1. Si2CGe (space group No. 26), -0.5% biaxial strain in the (100) plane: r2SCAN cell volume per atom 14.9 A^3/atom
2. CaF2 (space group Fm-3m), -1.5% uniaxial strain along [111]: LDA cell volume per atom 12.6 A^3/atom; vs experimental value: unstrained CaF2 (Fm-3m): volume = 13.58 Å³/atom (diffraction)